formula & symmetry & case & functional & remark & calculated electronic band gap [eV] & lab value \\
\hline
InNbO3 & Fd-3m, cubic & - & DFT-HSE06 & - & 0.00 & - \\
GaS (gallium(II) sulfide) & C2/m, monoclinic & - & DFT-HSE06 & - & 2.58 & GaS (phase not stated): band gap = 2.5 eV (indirect, bulk) \\
Mn2Pd5Si & Pbam, orthorhombic & - & PBEsol+DMFT & not the ground state & 0.00 & - \\
delafossite silver indium oxide & - & - & WC & - & 0.25 & band gap = 2.05 eV (3-layer polytype, powder, diffuse reflectance) \\
Ba3YbNb2O9 & P-3m1 & - & DFT-HSE06 & - & 0.52 & - \\
Fe4CoNi15 & P4/mmm & -3% uniaxial strain along [110] & DFT-HSE06 & - & 0.00 & - \\
Sc2O2S (scandium oxysulfide) & C2/c, monoclinic & - & DFT-PBEsol & - & 2.40 & - \\
RbCoMoCl6 & C2, monoclinic & - & DFT-HSE06 & - & 3.30 & - \\
AgRuF5 & C2/c, monoclinic & - & DFT-HSE06 & - & 2.30 & - \\
Cs2SrEuSb2 & P-4m2, tetragonal & - & DFT-HSE06 & - & 1.92 & - \\
In2GaAl2O6N & P63mc & - & DFT-HSE06 & - & 2.98 & - \\
ordered Mg0.4Cd0.6S0.6Se0.4 & R3m, rhombohedral & +3% equibiaxial strain in (0001), other strain components zero & DFT-PBEsol & - & 0.90 & - \\